{"formula": "orthorhombic CoNi2Ir", "sg": "Pmm2", "xc": "DFT-r2SCAN", "N(EF) [per eV per atom]": 1.06}
{"formula": "tetragonal Fe6CoGe", "sg": "P4/mmm", "xc": "DFT-r2SCAN", "shear modulus G [GPa]": 67.7, "Young's modulus of elasticity [GPa]": 178, "Poisson's ratio (μ)": 0.32, "ρ [g/cm³]": 8.14, "modulus of hydrostatic compression [GPa]": 159, "universal anisotropy index (5G_V/GR + KV/KR − 6)": 3.6}
{"formula": "orthorhombic CrSnO(BO3)", "sg": "Pnma", "xc": "r²SCAN+U", "maximum spin moment within an atomic sphere [Bohr magnetons]": 2.39, "mean spin-splitting energy over the uppermost 1 eV of the occupied bands [eV]": 0.054, "avg. spin splitting (CBM to CBM + 1 eV) [eV]": 0.020, "energy difference E_non-AM − EAM between the most stable non-altermagnetic and altermagnetic orders [meV per magnetic atom]": 0.3}
{"formula": "(110)-oriented tetragonal La5Ag3 surface", "sg": "P4/mmm", "case": "8.0 Å film", "xc": "DFT-r2SCAN", "work function Φ [eV]": 2.80}
{"formula": "rhombohedral CaY2Ni9", "sg": "R-3m", "xc": "r²SCAN + spin-orbit coupling", "spin contribution to the magnetization [T]": 0.16}
{"formula": "orthorhombic Ba3Mg9Zn2", "sg": "Immm", "xc": "DFT-r2SCAN", "imaginary part of the dielectric constant due to interband transitions at 3 eV": 6.3, "imaginary part of the dielectric constant due to interband transitions at 5 eV": 2.1}
{"formula": "trigonal Ni2Pd7Te", "sg": "P-3", "xc": "DFT-PBEsol", "incompressibility [GPa]": 187}
{"formula": "K3PaCl7", "sg": "Cm", "xc": "r²SCAN+rVV10", "magnetization M [μ_B/atom]": 0.09}
{"formula": "(11-20)-oriented rhombohedral CaLaAsSe surface", "sg": "R3m", "case": "10.7 Å film", "xc": "DFT-r2SCAN", "surface ionization potential [eV]": 3.81}
{"formula": "cubic VPtAl", "sg": "F-43m", "xc": "DFT-HSE06", "mean atomic volume [Å3/atom]": 16.5}
{"formula": "orthorhombic VPd6Zn5", "sg": "Cmmm", "xc": "DFT-r2SCAN", "Vzz at the V nucleus [×10²¹ V/m²]": 1.12, "vanadium electric field gradient (EFG) asymmetry parameter": 0.78, "absolute value of the nuclear quadrupole coupling constant of vanadium [MHz]": 1.41, "frequency of the uppermost V NQR line [MHz]": 0.283}
{"formula": "TlPbDyBr6", "sg": "P-31c", "xc": "r²SCAN+rVV10", "remark": "4f levels left out", "energy above the convex hull [meV atom⁻¹]": 30, "ρ [g/cm³]": 5.27, "ΔHf (incl. SOC) [eV/atom]": -1.447}
{"formula": "rhombohedral LiYSSe", "sg": "R3m", "xc": "PBEsol+D3(BJ)+SOC", "remark": "without LO-TO splitting", "highest optical phonon frequency at Γ [1/cm]": 307}
{"formula": "MnPtCl6", "sg": "R-3", "xc": "r²SCAN+rVV10", "remark": "doubtful: it includes the strain energy of another functional's geometry", "formation energy per atom [eV/atom]": -1.01}
{"formula": "scheelite-type ScVO4", "sg": "I41/a", "xc": "DFT-r2SCAN", "calculated band-gap energy [eV]": 2.77, "expt.": "ScVO4 (I41/amd): optical gap 3.49 eV (77 K, lowest band of the luminescence excitation spectrum)"}
{"formula": "orthorhombic LiSrAs", "sg": "Pnma", "case": "n-type conduction", "xc": "HSE06 + spin-orbit coupling", "maximum power factor per unit relaxation time (PF/τ) at 300 K [×10¹⁰ W/(m K² s)]": 9.8, "maximum power factor per unit relaxation time (PF/τ) at 600 K [×10¹⁰ W/(m K² s)]": 31, "maximum power factor per unit relaxation time (PF/τ) at 900 K [×10¹⁰ W/(m K² s)]": 55}